Calculated properties

| formula | symmetry | system | theory | remark | magnetic moment [μB/atom] | measured |
|---|---|---|---|---|---|---|
| SrLaMnSbO₆ | No. 4 | - | r²SCAN | - | 0.0 | - |
| Gd₃Ni₂Pb | No. 63 | - | r²SCAN | - | 3.8 | - |
| MnPdO₄ | No. 12 | - | r2SCAN+U+rVV10 | - | 0.0 | - |
| HfTi6Sn4 | R-3m | - | r²SCAN | - | 0.0 | - |
| CaPt₂AlSi | No. 129 | - | r²SCAN | - | 0.0 | - |
| CsGdS2 | R-3m | - | PBEsol | - | 1.8 | - |
| Ti₂Mn | No. 63 | - | r²SCAN | - | 0.0 | - |
| Ba₂IrPtO₆ | No. 225 | - | LDA | not the ground state | 0.2 | - |
| Nb₂S₃ | No. 11 | - | r²SCAN | - | 0.0 | - |
| Li₄Ni₃Mn₃O₁₂ | No. 2 | - | r2SCAN+U | the magnetic order is undecided | 0.4 | - |
| AlCr₄S₈ | No. 216 | - | r²SCAN | - | 0.8 | - |
| Cr3TeBr7 | P3m1 | - | r2SCAN+U+rVV10 | - | 0.0 | - |
| VTe4 | P4/mcc | - | r2SCAN+rVV10 | - | 0.0 | - |
| Y₂HfS₅ | No. 62 | - | r2SCAN+rVV10 | - | 0.0 | - |
| AlSi₂ON₃ | No. 176 | - | r²SCAN | - | 0.0 | - |
| Ni7Ag4 | C2/m | - | r²SCAN | - | 0.4 | - |
| LaCr₃ | No. 129 | - | r²SCAN | - | 0.0 | - |
| MoNi7 | Fm-3m | - | LDA (VWN) | - | 0.0 | - |
| Sc₂V₂Ge₂N | No. 139 | - | r²SCAN | - | 0.0 | - |
| Ti₈Rh₇Al₁₅ | No. 44 | - | r²SCAN | - | 0.0 | - |
| ThTe₂ | No. 164 | - | HSE06+D3 | - | 0.0 | - |
| V₂CoPd₉ | No. 123 | - | PBEsol | - | 0.3 | - |
| Sr6ScCr(BO3)6 | R-3 | - | r2SCAN+U | - | 0.1 | - |
| Ba₄AlNbO₈ | No. 65 | - | r²SCAN | - | 0.0 | - |
| SrCo₂CuO₄ | No. 123 | - | PBEsol+SOC | - | 0.6 | - |
| L10 FeNi | P4/mmm | - | OFR2 | - | 1.6 | Fe0.5Ni0.5 (alloy, Fm-3m): saturation moment per atom 1.69 μB (experimental value quoted from Swartzendruber et al.) |
| CaGe₂O₃ | No. 62 | - | HSE06+D3 | - | 0.0 | - |
| Hf₂VSi₂ | No. 127 | - | r²SCAN | - | 0.0 | - |
| Zn₃₀GeTe₂₄S₅ | No. 5 | - | HSEsol | the magnetic order is undecided | 0.0 | - |
| CoNiCu₃ | - | film with its surfaces parallel to the (112̄0) planes, roughly 7 Å in thickness, outermost Co sites occupied by Ru | BLYP | - | 0.3 | - |
| TiV2SSe5 | P3m1 | - | LDA | - | 0.1 | - |
| CaFeF₅ | No. 14 | - | r2SCAN+U | - | 0.0 | - |